First-principles data

Tl2SrMnF6 [Pmmn] by r2SCAN+U -> on-site magnetic moment m_Mn 4.23 Bohr magnetons
SnCd2Pb2Se5 [P-1, no. 2], at 3 gigapascals by HSE -> calculated Eg^dir 1.343 eV
Ni5Co3 [Pmm2, no. 25] by r²SCAN -> elastic stiffness constant C11 379 GPa, elastic stiffness constant C12 131 GPa, elastic stiffness constant C13 165 GPa, elastic stiffness constant C22 412 GPa, elastic stiffness constant C23 137 GPa, elastic stiffness constant C33 349 GPa
WNd2O6 [P2_12_12_1, no. 19] by r2SCAN shifted to the HSE06 gap (remark: 4f levels left out) -> threshold energy for direct absorption of 1 per micrometer 4.91 eV, calculated onset energy in excess of the band gap Eg 0.02 eV, threshold energy for direct absorption of 10 per micrometer 5.23 eV, coefficient of direct absorption for 589 nm light 0.00 per μm, photovoltaic efficiency limit of a 0.5 μm film from direct optical transitions 0.0 %
K2Co2Cl7 [P21] by r2SCAN+U+rVV10 -> energy above the convex hull 119 meV per atom, mass density 2.51 g/cc
tungsten(110) deposited on zircon-structured scandium phosphate (100) by r2SCAN+rVV10 with HSE06 band edges -> barrier height ΦBn 2.07 eV
Cu3Sc2Se6O18 [P2_1/c, no. 14] by r²SCAN -> energy above the convex hull 0.0 meV per atom, cohesive energy (E_coh) 4.31 eV per atom, mass density 4.18 g/cc
Bi2AgSe3Cl [C2/m, no. 12] by r2SCAN+rVV10 -> atomic volume 27 Å^3/atom [lab value: Bi2AgSe3Cl (P21/m): volume 25.25 Å³/atom (diffraction)]
BiSc4S2 [Cmcm, no. 63] by r²SCAN -> n(S 3p) per atom summed over filled states 4.7, EF-referenced center of mass of the occupied S 3p partial DOS -5.60 eV
Sn3Mg6Ba2 [P-62m, no. 189] by r²SCAN -> resistivity × MFP, worst axis 85.6 ×10⁻¹⁶ Ω m²
InAs0.375P0.625/CdSe on GaSb(110) by HSE06+SOC -> valence band step from CdSe to InAs0.375P0.625 0.638 eV, calculated energy gap of InAs0.375P0.625 0.579 eV, calculated energy gap of CdSe 1.39 eV
V2Ba3O8 [R-3m, no. 166] by r²SCAN (remark: the highest of several in any direction) -> νLO(Γ) 935 1/cm
ZnNi3La2P4 [P-4m2, no. 115] by r²SCAN -> formation enthalpy -1.0 eV per atom
Nb5Si3 (0 0 1) surface [I4/mcm, no. 140], terminated by a half layer of Si over 2 Nb by r²SCAN -> surface formation energy 2.7 J/m2
ZnH2Se2O8 [P2_1/c, no. 14], at a temperature of 300 K by r²SCAN -> cubic anharmonic force as a percentage of the harmonic force at classical thermal displacements 17
ordered Hg0.75Zn0.25S [P-43m, no. 215] by r2SCAN+rVV10 with HSE06 band edges -> depth of the n-type pinning level below EC -0.59 eV